Calculated properties

Tl3Tb5 [I4/mcm]
functional: r2SCAN
atomic volume: 28.5 Å³ per atom
lab value: Tl3Tb5 (P63/mcm): volume 28.78 Å³/atom (diffraction)

Ir4MgLa2Ge3 [P-4m2]
functional: r2SCAN
atomic volume: 18.9 Å³ per atom

YPd2Ge2 [I4/mmm], -0.5% uniaxial strain along [100]
functional: r2SCAN
atomic volume: 18.2 Å³ per atom

NbSi5C6 [P3m1]
functional: LDA
atomic volume: 10.8 Å³ per atom

Sr2MgPd4Zn3 [P-4m2]
functional: r2SCAN
atomic volume: 20.1 Å³ per atom

Ga5P4As [I-4]
functional: PBEsol
atomic volume: 20.6 Å³ per atom

baddeleyite-type TaNO
functional: PBEsol
atomic volume: 10.6 Å³ per atom
lab value: volume 10.66 Å³/atom (diffraction)

Ni4CaSrF12 [C2/m]
functional: r2SCAN
atomic volume: 13.2 Å³ per atom

CuGaTe1.5S0.5 [I-42d], statistically disordered mixed crystal
functional: r2SCAN+rVV10
atomic volume: 24.6 Å³ per atom

Ir3VTaMgSb3 [Cm]
functional: r2SCAN
atomic volume: 19.4 Å³ per atom

Pb2IrLa [Cmcm]
functional: rev-vdW-DF2
atomic volume: 27.8 Å³ per atom

Sn2GeSe3 [P3m1], -1.6% (11-20) biaxial strain
functional: SOGGA11
atomic volume: 23.5 Å³ per atom

FeZn2Al3Ga3 [P-62m]
functional: r2SCAN
atomic volume: 14.9 Å³ per atom

WMoB [Cmcm]
functional: PBEsol
atomic volume: 12.0 Å³ per atom

Pd5Nb [Cmmm]
functional: r2SCAN
atomic volume: 15.2 Å³ per atom

MgCaBaTe3 [Cmcm]
functional: r2SCAN
atomic volume: 35.0 Å³ per atom

SnPdBaGe2 [I4mm]
functional: r2SCAN
atomic volume: 23.7 Å³ per atom

YbLiTe2 [Imma]
functional: HSE06
atomic volume: 27.4 Å³ per atom

auric chloride [P21/c], +1.5% (001) biaxial strain
functional: PET-MAD-S 1.6+D3(BJ) (machine-learned potential)
atomic volume: 25.9 Å³ per atom
lab value: unstrained AuCl3 (P21/c): volume 26.81 Å³/atom (diffraction)

PbSnZn2As2Sb2 [Ama2]
functional: PBEsol
atomic volume: 28.6 Å³ per atom

TaOIBrCl [C2/m]
functional: r2SCAN+rVV10
atomic volume: 26.6 Å³ per atom

H4MnAs3NS6 [R3]
functional: PET-OMat-S (machine-learned potential)
atomic volume: 18.6 Å³ per atom
lab value: volume 17.63 Å³/atom (93 K, diffraction)

C14H12O4S8 [P-1]
functional: r2SCAN+rVV10
atomic volume: 11.9 Å³ per atom

W6Ge [P4/nmm]
functional: r2SCAN
atomic volume: 15.7 Å³ per atom